| Formula | Space group | System | measured | Theory | Remark | Highest zone-center phonon [cm⁻¹] |
|---|---|---|---|---|---|---|
| Y4HfRu intermetallic | P4/mmm | - | - | HSE | without LO-TO splitting | 195 |
| BeCdO2 | I-42d | at 3 GPa | - | r²SCAN | without LO-TO splitting | 724 |
| InSb2O4Br | P4/mmm | - | - | MACE-MPA-0 (machine-learned potential) | without LO-TO splitting | 540 |
| InGaAl2P4 | Amm2 | - | - | r²SCAN | without LO-TO splitting | 437 |
| cadmium tin selenide CdSnSe2 | P4/mmm | at the lattice parameters of CdPbSe2 | - | HSE | without LO-TO splitting | 104 |
| zirconium disulfide | P63mc | (0001) biaxial strain, ε∥ = -4.5%, ε⊥ = 0 | unstrained ZrS2 (1T trigonal (phase I), P-3m1): highest zone-centre phonon 332.7 cm⁻¹ (powder, Raman scattering) | BEEF-vdW | without LO-TO splitting | 370 |
| HfTiMoCu intermetallic | P4mm | - | - | r²SCAN | without LO-TO splitting | 276 |
| In2AlGaP2Sb2 | Cm | - | - | r²SCAN | without LO-TO splitting | 363 |